Simulation summary

iron selenide, freestanding sheet / DFT (PBEsol) (remark: doubtful) / near-Fermi-level density of states (DOS, window half-width ≈ 0.2 eV) 0.678 states/eV per atom
LuVGe (space group I4/mmm), double counting: fixed, kelvin: 600 / PBEsol+DMFT at 600 K with a fixed double counting / magnetic-ion contribution to the states at the poorer edge of the DMFT gap (0 if there is no gap or a wide band sets it) 0.0 %
chalcopyrite ZnGeP2 (space group I-42d) / HSE06 hybrid DFT / calculated VBM–CBM gap 1.87 eV [measured: band gap = 2.0 eV (single crystal, absorption edge and electroreflectance)]
Pt2NiFeMn (space group Cm) / r2SCAN meta-GGA / formation energy per atom -0.32 eV/atom
Ti2NbN3 (space group Immm) / r2SCAN meta-GGA / D_calc 6.44 g/cm^3 / atomisation energy per atom 6.70 eV/atom / total density of states (TDOS) at E_F 0.42 per eV per atom
TiHfBa2O6 (space group Fm-3m) / HSE06 hybrid DFT / calculated smallest valence-to-conduction band separation at the same k-point 3.99 eV / calculated fundamental gap including spin–orbit effects 3.96 eV [measured: BaHf0.5Ti0.5O3 (alloy, amorphous): optical gap = 4.6 eV (film, direct allowed transition fit, spectroscopic ellipsometry)]
MoScN2 (space group P63/mmc) / r2SCAN meta-GGA / D_calc 6.63 g/cm^3 / atomisation energy per atom 5.94 eV/atom / total density of states (TDOS) at E_F 0.482 per eV per atom
cubic perovskite potassium zinc fluoride, at a pressure of 12 GPa / DFT (PBEsol) / V/N 11.9 A^3/atom [measured: KZnF3 (Pm-3m) at ambient pressure: volume = 13.29 Å³/atom (diffraction)]
rubidium cadmium bromide (space group Pnma) / r2SCAN meta-GGA / electronic dielectric constant 3.41
Pd4Cu3Zn (space group Im-3m) / r2SCAN meta-GGA / bulk resistivity at room temperature 2.8 uOhm cm
Cd2OBr2 (space group P3m1) / r2SCAN+rVV10 / D_calc 5.77 g/cm^3 / formation energy with respect to competing phases 182 meV atom⁻¹ / atomisation energy per atom 2.67 eV/atom
Ba2CePtO6 (space group Fm-3m) / r2SCAN meta-GGA / calculated VBM–CBM gap 1.63 eV
AlZn2LiS4 (space group I-4) / G0W0 with the Wannier-Mott model (from r2SCAN) (remark: with the Wannier-Mott model standing in for that equation) / calculated optical bandgap at the G0W0/BSE level 4.60 eV
Co3Fe5 (space group P4/mbm) / r2SCAN meta-GGA / total magnetic moment per atom 2.40 μ_B/atom
tin monoxide (space group Pmn21), freestanding sheet, 1-layer slab / PBE+D3(BJ) / energy of cleavage 0.39 J m-2
ZnMgLi2As2 (space group I-42d) / r2SCAN meta-GGA / D_calc 3.82 g/cm^3 / formation energy with respect to competing phases 14 meV atom⁻¹ / atomisation energy per atom 2.76 eV/atom